| compound | symmetry | case | functional | remark | result | expt. |
|---|---|---|---|---|---|---|
| AlSb (aluminum antimonide) | - | (001)-plane biaxial strain: +1.5% | PBE+SOC | - | computed band gap 0.87 eV | unstrained AlSb (sphalerite, F-43m): band gap 1.6 eV (298 K) |
| AlCuTeSe | I2_12_12_1 | - | HSE06+D3 | - | computed minimum direct band gap 1.92 eV; mass density 5.23 g/cc; decomposition energy (negative if stable) 26 meV/atom | - |
| RbEuS4 (rubidium europium sulfide) | P4/nbm | - | r²SCAN+rVV10 | - | net spin moment 0.00 Bohr magnetons per atom | - |
| La8Ca3N9H2 | C2/m | (20-5) surface plane | r²SCAN+rVV10 | - | electron work function 2.20 eV | - |
| intermetallic Mn3PtBe | R3m | - | r²SCAN | - | mass density 9.38 g/cc; cohesive energy per atom 4.17 eV atom⁻¹; total density of states (TDOS) at EF 0.31 per eV per atom | - |
| Na3TlF6 | R3 | - | r²SCAN+rVV10 | - | volume per atom 14.0 Å^3/atom | - |
| YOs2B2 | Fddd | - | r²SCAN | - | mass density 11.20 g/cc; decomposition energy (negative if stable) -44 meV/atom; cohesive energy per atom 7.09 eV atom⁻¹; total density of states (TDOS) at EF 0.30 per eV per atom | - |
| AgTe2 | C2 | - | r²SCAN | - | mass density 5.82 g/cc; decomposition energy (negative if stable) 92 meV/atom; cohesive energy per atom 2.43 eV atom⁻¹ | - |
| Na2LiInAs2 (sodium lithium indium arsenide) | Ibam | - | r²SCAN+rVV10 | - | B0 33 GPa | - |
| GeC | - | ultrathin sheet, uniaxially strained by +0.8% along a shortest lattice vector | HSEsol | - | computed band gap 2.83 eV | - |
| SnCu2 | I4/mmm | - | r²SCAN | - | formation energy from the elements 0.13 eV atom⁻¹ | - |
| EuCu2Si2 (europium copper silicide) | I4/mmm | - | r²SCAN | - | shear modulus of elasticity 67.6 GPa; tensile modulus 166 GPa | - |
| NbS2 (niobium sulfide) | - | ultrathin sheet, biaxially strained in plane by +1.5% | PBE | - | lowest optical phonon frequency at Γ (imaginary shown as negative) 194.9 cm^-1 | - |
| BaSbH | P4/nmm | - | r²SCAN+rVV10 | - | computed band gap 0.00 eV | - |
| Na3AsS4 | P-421c | - | r²SCAN | - | net spin moment 0.00 Bohr magnetons per atom | - |
| BaSiF6 | R-3 | - | r²SCAN+rVV10 | - | B0 54 GPa | - |
| zircon-type LuVO4 | I41/amd | - | PBEsol | - | B0 147 GPa | bulk modulus 147 GPa (powder, high-pressure X-ray diffraction in methanol-ethanol) |
| Pb2ZrSnO6 (lead zirconium tin oxide) | P4/mmm | - | SevenNet-l3i5 (machine-learned potential) | - | B0 150 GPa | - |
| KBaInI4 (potassium barium indium iodide) | I2_12_12_1 | - | r²SCAN+rVV10 | - | formation energy from the elements -1.51 eV atom⁻¹ | - |
| Ag3NbTe4 (silver niobium telluride) | P-43m | - | r²SCAN+rVV10 | - | low-frequency dielectric constant 7.7 | - |
| Mg3As2 (magnesium arsenide) | C2/m | - | PBEsol | - | lattice constant a 7.365 Å; cell parameter along the b axis 4.271 Å; lattice parameter c 6.682 Å; mass density 3.520 g/cc; mean distance to the closest neighbouring atom 2.663 Å; mean nearest-neighbour (NN) distance of arsenic for a coordination number of 7 2.753 Å | Mg3As2 (cubic, Ia-3): density 3.148 g/cm³ (298 K) |
| tetragonal perovskite TiPbO3 | - | (001)-plane biaxial strain: -1% | PBE | doubtful: it relaxed to a cell whose proportions differ from the given one's by over 8% | volume per atom 14.0 Å^3/atom | unstrained TiPbO3 (P4mm): volume 12.67 Å³/atom (158 K, diffraction) |
| Sr3Hg2Te2 (strontium mercury telluride) | R-3m | - | r²SCAN | - | mass density 6.28 g/cc; cohesive energy per atom 2.88 eV atom⁻¹; total density of states (TDOS) at EF 0.382 per eV per atom | - |
| VO2(B) | C2/m | - | r²SCAN | - | mass density 4.07 g/cc; cohesive energy per atom 6.09 eV atom⁻¹ | density 4.05 g/cm³ (VO2(B)); VO2 (P21/c): cohesive energy 5.96 eV per atom (heats of formation) |
| Ba2CrO4 (barium chromium oxide) | Pnma | - | r²SCAN | - | volume per atom 16.9 Å^3/atom | Ba2CrO4 (Pna21): volume 16.76 Å³/atom (diffraction) |
| Li2Sn2Te3 (lithium tin telluride) | R-3m | - | r²SCAN, of the electrons alone | - | refractive index (RI) 3.910; optical anisotropy Δn 0.783 | - |
| KCrF3 | I4/mcm | - | r²SCAN+rVV10 | - | mass density 3.43 g/cc; cohesive energy per atom 4.37 eV atom⁻¹ | - |
| B1 TiC | - | (110)-plane biaxial strain: +1.6% | PET-OMAD-S (machine-learned potential) | - | lowest optical phonon frequency at Γ (imaginary shown as negative) 476.3 cm^-1 | - |
| Li3InBr6 | C2/m | - | r²SCAN+rVV10 | - | mass density 4.11 g/cc; decomposition energy (negative if stable) 27 meV/atom; cohesive energy per atom 3.06 eV atom⁻¹ | - |
| Mn4AlB4 (manganese aluminum boride) | Immm | - | r²SCAN | - | energy advantage of parallel spin alignment over the best alternative arrangement -12 meV per magnetic atom | - |
| Li2SrTa2O7 (lithium strontium tantalum oxide) | Cmcm | - | r²SCAN | - | mass density 6.78 g/cc; decomposition energy (negative if stable) -4 meV/atom; cohesive energy per atom 6.45 eV atom⁻¹ | - |
| silicane (SiH) | P-3m1 | - | r²SCAN | - | formation energy from the elements 0.04 eV atom⁻¹ | - |